1. IrNi6Ag (space group P4/mmm): PBEsol+DMFT largest lasting moment of a d shell in the paramagnet 0.402 μB, largest instantaneous moment of a d shell 1.054 μB, mass enhancement of the quasiparticles 1.850
2. SrCoRuO5 (space group C2/c): r2SCAN+U density 5.28 g/cm³, energy above competing phases 38 meV/atom
3. Sc2NiZn (space group P4/mmm): r²SCAN field gradient Vzz (Sc) 0.72 ×10²¹ V/m², field gradient's asymmetry (Sc) 0.09, quadrupole coupling size (Sc) 3.85 MHz, highest NQR line (Sc) 0.824 MHz, field gradient Vzz (Ni) 0.98 ×10²¹ V/m², field gradient's asymmetry (Ni) 0.00
4. amorphous GeSbTeSe (atomic ratio Ge:Sb:Te:Se = 23:27:26:24): r2SCAN+rVV10 (remark: a learned potential made the glass) density 5.479 g/cm³, Young's modulus 26.202 GPa, mean coordination 2.800, mean bond length 2.706 Å, formation energy -0.038 eV/atom
5. Y2AsP (space group R-3m): r²SCAN states at the Fermi level per eV per atom of its element (Y 4d) 0.078, states at the Fermi level per eV per atom of its element (As 4s) 0.00, states at the Fermi level per eV per atom of its element (As 4p) 0.079, states at the Fermi level per eV per atom of its element (P 3p) 0.064
6. Hf2MoHg (space group Fm-3m): r²SCAN computed band gap 0.00 eV
7. Ni4O5 (001) (space group I4/m): r²SCAN surface energy 1.05 J/m2
8. ilmenite-type zinc metagermanate (space group R-3): r²SCAN Frohlich mass (hole) 2.9 m_e, Frohlich mass (electron) 0.26 m_e
9. Pd5Hg3Cd5S3 (space group Pmmm): r2SCAN+rVV10 volume 18.7 Å³/atom
10. ScNiRh2 (space group P4/mmm): r²SCAN net magnetic moment 0.00 μB/atom
11. CuAu2F12 (space group C2/c): r²SCAN electron mass (at 16° from a) 2.4 m_e, electron mass (along b) 6.3 m_e, electron mass (at 16° from the normal to the ab plane) 28 m_e
12. hexagonal lithium phosphide: r²SCAN shear modulus 36.2 GPa, Young's modulus 84.0 GPa, Poisson ratio 0.16, density 1.47 g/cm³, hydrostatic bulk modulus 41.1 GPa, universal anisotropy index 0.43; vs experimental value: density 1.43 g/cm³ (hexagonal), bulk modulus 30 GPa (hexagonal Na3As-type, powder, 300 K, XRD pressure-volume data)